Calculated properties

r2SCAN predicts that Sn 3d core-level photoemission in Sn3GeTe4 (R3m) (reference: white tin, in space group 141) has an EB measured from E_VBM of 485.73 eV, a core-level shift of 0.83 eV, an initial-state contribution to the core-level shift of 0.46 eV and a final-state screening contribution to the chemical shift of 0.37 eV.
an estimate of Ce³⁺'s light (r²SCAN+U ΔSCF and a learned potential's force constants, scaled to measurement) predicts that La2SF4 (R-3m) has an estimated Ce³⁺ 5d–4f photoluminescence (PL) energy of 4.05 eV.
r2SCAN gives Ir7Ru (Fm-3m) a V/N of 14 Å³ per atom.
rVV10 gives CdSbI (P21/m) an a-axis lattice constant of 5.016 angstrom, a cell length b of 4.394 angstrom, a unit-cell parameter c of 10.99 angstrom, a volumetric mass density of 5.081 g/cc, an average nearest-neighbor distance of 2.857 angstrom and a lattice angle β of the conventional cell of 103.0 deg.
vdW-DF-C09 predicts that a neutral aluminum-on-antimony antisite (site 3 of 3) in Al4InSb5 (I-4m2) (30-atom cell, μi = μi(pure element)) (remark: doubtful: it includes the strain energy of another functional's geometry) has a defect formation energy of 2.6 eV.
r2SCAN gives InTl3K2I6 (C2) a lowest optical phonon frequency at Γ (imaginary shown as negative) of 22.36 cm^-1, an ε∞ (isotropic average) of 4.437 and a static refractive index n(0) averaged over directions of 2.107.
r²SCAN+rVV10 predicts that lanthanum diiodide (I4/mmm) has an out-of-plane distance between a layer's outermost nuclei of 3.81 angstrom, a layer strain upon isolation from the bulk of 0.0 %, a center-to-center distance between adjacent layers in the bulk of 7.01 angstrom and a shortest interlayer contact of 4.25 angstrom.
r2SCAN predicts that chalcopyrite AgGaS2 (I-42d) has a r2SCAN-BTE phonon thermal conductivity at 300 K, maximised over all directions of 1.10 W/(m K).
r2SCAN predicts that AgCuPd2Mg4 (R-3m) has a lightness in the CIE L*a*b* color space of 84, an a* coordinate in CIELAB color space of 15, a CIELAB b* of 1 and a CIELAB chroma of 15.
HSE06 gives a magnesium-on-gallium substitution in gallium sesquitelluride (Cc) (at (0, 0.09, 0), Wyckoff 4a) a charge-state transition level (0/-) referenced to the VBM of 0.03 eV and a charge-state transition level (0/-) under the CBM of 1.32 eV.
r²SCAN+rVV10 predicts that the VB2(10-11) [P6/mmm]/RuB2(100) [Pmmn] interface has a W_sep of 3.77 J/m2, a shortest nearest-neighbor distance across the interface of 1.75 angstrom and a contact potential difference (CPD) of -0.38 eV.
r2SCAN gives AlMn3C (Pm-3m) a square root of the per-axis mean-square displacement (MSD) of Mn at 0 K of 0.043 angstrom, a square root of the per-axis mean-square displacement (MSD) of Al at 0 K of 0.053 angstrom and a square root of the per-axis mean-square displacement (MSD) of C at 0 K of 0.052 angstrom.